Calculations on Ir7Sn (space group Fm-3m) with PBEsol yield a mean atomic volume of 14.6 Å³/atom.
With r2SCAN, we obtain for BaPd3F9 (space group C2221) a mean atomic volume of 15.9 Å³/atom.
Calculations on 1T-tantalum ditelluride (space group P-3m1) with BEEF-vdW yield a mean atomic volume of 28.7 Å³/atom. In the lab, TaTe2 (C2/m) shows a volume of 26.32 Å³/atom (diffraction).
Calculations on Mo2N3 (space group P63/mmc) with r2SCAN yield a mean atomic volume of 11.3 Å³/atom.
Calculations on GeSbCl (space group P2/m) with r²SCAN+rVV10 yield a mean atomic volume of 30.0 Å³/atom.
Calculations on Pb2Nb2O3(SeO3)4 (space group C2/c) with MS2 yield a mean atomic volume of 15.7 Å³/atom. As measured, Pb2Nb2O3(SeO3)4 (C2/c) has a volume of 15.45 Å³/atom (293 K, diffraction).
Calculations on Sc3GeTe2 (space group C2/c) with r2SCAN yield a mean atomic volume of 24.0 Å³/atom.
Calculations on LaMnNP (space group P4/nmm) (AFM, alternating (110) planes) with HSE06 yield a mean atomic volume of 15.9 Å³/atom.